Computed values

crystal; symmetry; system; functional; result; experimental value
beta-GaSe; P63/mmc; at 1 GPa; HSE06+D3(BJ); calculated min. direct gap 1.898 eV; GaSe (P63/mmc) at ambient pressure: smallest direct gap = 1.97 eV (powder, diffuse reflectance)
H₆Li₂MgZn; R3; -; PBEsol+D3; calculated min. direct gap 2.569 eV; -
Mg₃O₄V; P2/c; -; HISS; "calculated min. direct gap 4.787 eV; maximum local spin moment 2.397 μ_B"; -
KSTeY; R3m; -; M06; calculated min. direct gap 3.276 eV; -
CdAlNO; Pmc21; -; HSE06; calculated min. direct gap 2.731 eV; -
AlCNSi; P3m1; at 4 GPa; PBEsol; calculated min. direct gap 4.257 eV; -
bismuth trifluoride; Cmcm; (001) face, 10.9 Å film; HSE06; calculated min. direct gap 6.444 eV; -
Mg2BeCd3Se6; P3m1; -; PBEsol; calculated min. direct gap 0.984 eV; -